Calculated properties

Q: What does HSE06 hybrid DFT give for L12 FePd₃?
A: The Fe spin moment is 3.84 Bohr magnetons and the Pd spin moment is 0.35 Bohr magnetons.
Experimentally, it has an ordered moment of 2.73 μB (ordered AuCu3 type, for Fe) and an ordered moment of 0.35 μB (AuCu3 type, for Pd).

Q: What does rVV10 give for tetragonal Fe₂Ge₃ [P-4c2]?
A: The Fe spin moment is 0.40 Bohr magnetons.

Q: What does r2SCAN+rVV10 give for Fe7C3 [Pnma]?
A: The Fe spin moment is 2.43 Bohr magnetons.

Task: estimate the r2SCAN+D4 result for L12 FePt3 [Pm-3m].
Answer: Fe spin moment 3.60 Bohr magnetons and Pt spin moment 0.16 Bohr magnetons
In experiments on it, the ordered moment is 3.3 μB (Cu3Au type, for Fe, 0 K, saturation moment).

Q: What does r2SCAN+rVV10 give for schreibersite (triiron phosphide)?
A: The Fe spin moment is 2.64 Bohr magnetons.
In experiments on it, the ordered moment is 1.84 μB (Fe3P type, for Fe, Fe(II) site, neutron diffraction).